{"compound": "monoclinic Ga5Rh2", "space_group": "C2/c", "method": "r²SCAN", "mean Bader basin volume (Rh) [Å³]": 18.7, "mean Bader basin volume (Ga) [Å³]": 14.7}
{"compound": "Ti2GeO6", "space_group": "P-31m", "method": "MACE-MPA-0 (machine-learned potential)", "remark": "without LO-TO splitting", "highest zone-center phonon frequency [cm⁻¹]": 700}
{"compound": "orthorhombic Ba2OSe", "space_group": "Pmn2_1", "method": "r2SCAN+rVV10", "bulk modulus [GPa]": 49}
{"compound": "YAu2Al2", "space_group": "I4/mmm", "method": "HSE", "density of states within about 0.2 eV of the Fermi level [states/eV per atom]": 0.397}
{"compound": "tetragonal MoSc2Ge2", "space_group": "P4/mbm", "method": "r²SCAN", "net magnetic moment [μB per atom]": 0.0}
{"compound": "monoclinic C14F8S2", "space_group": "P2_1/c", "method": "PBEsol+D3", "calculated band gap [eV]": 2.8}
{"compound": "cubic PtV3N", "space_group": "Pm-3m", "method": "LDA", "density of states within about 0.2 eV of the Fermi level [states/eV per atom]": 0.897}
{"compound": "monoclinic PmPr2Cs3S6", "space_group": "C2/m", "system": "praseodymium vacancy (V(Pr)), at the chemical potential limit most favorable to the defect", "method": "r2SCAN+rVV10 with HSE06 band edges", "remark": "further charges may be stable", "formation energy with Fermi level at valence band top (charge -3) [eV]": 7.71}
{"compound": "AlGeTe", "space_group": "R-3m", "method": "r2SCAN with spin–orbit coupling", "remark": "The undoped crystal's own electrons and holes change the coefficient by 10 μV/K or more up to 10¹⁸ per cm³ at 900 K, and the second set's often at heavier doping and lower temperature too. Those values hang on the gap, and on giving electrons and holes the same relaxation time. r2SCAN usually makes a gap too narrow. HSE06 gives these bands a gap of 1.19 eV", "undoped conductivity over relaxation time (600 K) [×10¹⁸ per Ω m s]": 0.00088, "undoped conductivity over relaxation time (900 K) [×10¹⁸ per Ω m s]": 0.027}
{"compound": "rhombohedral Cu4CaAs2", "space_group": "R-3m", "system": "sheared by +1.2% between the [11-20] and [1-100] axes", "method": "PET-OMat-S (machine-learned potential)", "energy relative to the unstrained cell [meV/atom]": 0.317, "shear stress [GPa]": 0.526}
{"compound": "orthorhombic Zn4AuAg2", "space_group": "Cmmm", "method": "r²SCAN", "remark": "metallic, and in good metals electrons carry most of the heat", "bulk over shear modulus": 2.94, "longitudinal sound speed [km/s]": 3.93, "transverse sound speed [km/s]": 1.90, "mean sound speed [km/s]": 2.14, "Debye temperature [K]": 250, "minimum lattice thermal conductivity [W/(m K)]": 0.66}
{"compound": "orthorhombic Hg3Te2S", "space_group": "Imm2", "method": "HSE", "calculated band gap with spin-orbit coupling [eV]": 0.05}
{"compound": "rhombohedral AuRh3La2", "space_group": "R-3m", "method": "r²SCAN", "colour CIELAB (L*)": 79, "colour CIELAB (a*)": 4, "colour CIELAB (b*)": 2, "colour CIELAB (C*)": 4}
{"compound": "Ti6ON", "space_group": "P-31c", "method": "r²SCAN", "permittivity at 633 nm (ε1)": 1.3, "permittivity at 633 nm (ε2)": 23}
{"compound": "orthorhombic VNpCsO6", "space_group": "Imma", "method": "r²SCAN", "energy above hull [meV/atom]": 71, "cohesive energy [eV/atom]": 5.64, "density [g/cm³]": 6.05, "formation energy with spin-orbit coupling [eV/atom]": -2.704}
{"compound": "orthorhombic NiRaF4", "space_group": "Cmc2_1", "method": "r2SCAN+U", "calculated band gap [eV]": 5.0}
{"compound": "trigonal TiLi2F6", "space_group": "P-31m", "method": "PET-MAD-S 1.6+D3(BJ) (machine-learned potential)", "volume [Å³ per atom]": 10, "experiment": "TiLi2F6 (P42/mnm): volume = 10.64 Å³/atom (diffraction)"}
{"compound": "Ag6Au2In", "space_group": "C2/c", "method": "r²SCAN", "electrons per atom (filled shells, Ag 4d)": 9.9, "band centre from the Fermi level (filled shells, Ag 4d) [eV]": -4.77, "electrons per atom (filled shells, Au 5d)": 9.7, "band centre from the Fermi level (filled shells, Au 5d) [eV]": -4.54, "electrons per atom (filled shells, In 5s)": 1.4, "band centre from the Fermi level (filled shells, In 5s) [eV]": -6.06}
{"compound": "α-GeSe", "method": "HSE", "calculated band gap [eV]": 0.3, "experiment": "band gap = 1.0 eV (single crystal, optical absorption)"}
{"compound": "thortveitite-type Mg2As2O7", "space_group": "C2/m", "method": "HSE", "calculated least direct gap [eV]": 5.52, "calculated band gap with spin-orbit coupling [eV]": 5.52}
{"compound": "rhombohedral AlBi3Se6", "space_group": "R3m", "method": "r2SCAN+D3(BJ)+SOC", "formation energy [eV per atom]": -0.4}
{"compound": "C26H22Br2N2O2", "space_group": "P-1", "method": "r2SCAN+rVV10", "electrons per atom (filled shells, C 2p)": 2.8, "band centre from the valence band top (filled shells, C 2p) [eV]": -5.23, "electrons per atom (filled shells, H 1s)": 0.6, "band centre from the valence band top (filled shells, H 1s) [eV]": -6.03, "electrons per atom (filled shells, O 2p)": 4.6, "band centre from the valence band top (filled shells, O 2p) [eV]": -5.01}
{"compound": "monoclinic LuSeO3F", "space_group": "P2_1/m", "system": "interstitial hydrogen atom (H(i))", "method": "r2SCAN with HSE06 band edges", "transition level above valence band (+1/0) [eV]": 2.78, "transition level below conduction band (+1/0) [eV]": 2.63, "transition level above valence band (0/-1) [eV]": 3.16, "transition level below conduction band (0/-1) [eV]": 2.25}
{"compound": "monoclinic Pt2CuS4", "space_group": "P2/m", "method": "r²SCAN", "rms displacement at 298 K (S, a) [Å]": 0.076, "rms displacement at 298 K (S, b) [Å]": 0.072, "rms displacement at 298 K (S, c) [Å]": 0.077}